Calculated properties

In4GeS4 (Pa-3, No. 205) by r2SCAN meta-GGA => net spin moment 0.00 μB per atom
LaAlF6 (R-3m, No. 166) by r²SCAN0 => net spin moment 0.00 μB per atom
Ba4VN4 (P-1, No. 2) by r²SCANh => net spin moment 0.00 μB per atom
Ti2ZrMoSe8 (P2/m, No. 10) by rVV10 => net spin moment 0.08 μB per atom
NiPtPd4Au2 (I4/mmm, No. 139) by r2SCAN meta-GGA => net spin moment 0.33 μB per atom
Li2Cu2US4 (C2/m, No. 12) by r2SCAN meta-GGA => net spin moment 0.00 μB per atom
CrMoO6 (P21/c, No. 14) by r²SCAN+rVV10 => net spin moment 0.00 μB per atom
MnPaNpO6 (C2/c, No. 15) by r²SCAN+U => net spin moment 0.78 μB per atom
Ag2InGaO4 (P-3m1, No. 164) by r²SCANh => net spin moment 0.00 μB per atom
Cr4Zn2CN (P-3m1, No. 164) by r2SCAN meta-GGA => net spin moment 0.00 μB per atom
Ba3IrN3 (P63/m, No. 176) by r2SCAN meta-GGA => net spin moment 0.00 μB per atom
Nb15Fe16Sb16 (I-43m, No. 217) by r2SCAN meta-GGA (remark: the magnetic order is undecided) => net spin moment 0.00 μB per atom
RbHgPuSe3 (Cmcm, No. 63) by r²SCAN+rVV10 => net spin moment 0.83 μB per atom
CoPd2Se4 (Imma, No. 74) by r2SCAN meta-GGA => net spin moment 0.00 μB per atom
TbTaO4 (C2/c), (010) surface, 10.9 Å film by r2SCAN meta-GGA (remark: doubtful: the cell isn't fully relaxed) => net spin moment 1.00 μB per atom
EuSnTeO6 (P312, No. 149) by r2SCAN meta-GGA => net spin moment 0.00 μB per atom
TiCu2Ag6 (Immm, No. 71) by r2SCAN meta-GGA => net spin moment 0.20 μB per atom
LaAl4 (I4/mmm, No. 139) by r2SCAN meta-GGA => net spin moment 0.00 μB per atom
Sr2RhO3 (Immm) by r2SCAN meta-GGA => net spin moment 0.00 μB per atom
Cu2InAlTe4 (I-4, No. 82) by HSE06+D3 => net spin moment 0.00 μB per atom
TaSi (Cm, No. 8) by r2SCAN meta-GGA => net spin moment 0.00 μB per atom
Ta3Te4S2 (P3m1, No. 156) by r²SCAN+rVV10 => net spin moment 0.23 μB per atom
Li3NpSe4 (Fmmm) by HISS => net spin moment 0.25 μB per atom
Bi2MgTiO6 (R3) by HSE06 hybrid DFT => net spin moment 0.00 μB per atom
nickel perrhenate (P-3m1, No. 164), ε_biax = +3% in the (0001) plane, all other strains zero by LDA+U => net spin moment 0.18 μB per atom
LuFe2O4 (R-3m, No. 166) by r²SCAN+D4 (remark: in its own antiferromagnetic order) => net spin moment 0.00 μB per atom; vs lab value: net moment 0.414 μB/atom (a saturated moment, from the magnetisation)
Mn2Co (C2/m) by r2SCAN meta-GGA => net spin moment 0.00 μB per atom
Sc2TiSnN (P4/mmm, No. 123) by r2SCAN meta-GGA => net spin moment 0.00 μB per atom
NaGdSe2 (R-3m, No. 166) by r²SCAN+rVV10 => net spin moment 0.00 μB per atom
Y5Al3 (P63/mcm) by r2SCAN meta-GGA (remark: the magnetic order is undecided) => net spin moment 0.04 μB per atom
TaCoPd (C2/m, No. 12) by r2SCAN meta-GGA => net spin moment 0.00 μB per atom
U4PuO10 (R-3m, No. 166) by r²SCAN+U => net spin moment 0.80 μB per atom